Computed values

## ZnO0.967S0.033 (space group P63mc), random alloy
HSE06 results
computed band gap: 2.47 eV

## Ga₄VO₈ (space group C2/m, #12)
HSE06 results
computed band gap: 3.17 eV

## Cd₃Hg₂Zn₃S₈ (space group P3m1, #156), at 4.5 GPa
HSE06 results
computed band gap: 1.71 eV

## KBiSe₂ (space group R-3m, #166)
HSE06 results
computed band gap: 1.71 eV
expt.: optical gap = 1.09 eV (at room temperature, by diffuse reflectance, on a powder)

## AlNbO4 (space group P21212), -1% biaxial strain in the (100) plane
DSH results
computed band gap: 4.55 eV

## BeMg₂SSe₂ (space group Imm2, #44)
sX-LDA results
computed band gap: 3.27 eV

## C₃H₆K₂N₁₀O₄ (space group P-1, #2)
HSE06 results
computed band gap: 4.08 eV

## SrTaNO₂ (space group P4mm, #99)
TASK results
computed band gap: 2.31 eV
expt.: SrTaNO2 (alloy, I4/mcm): band gap = 2.11 eV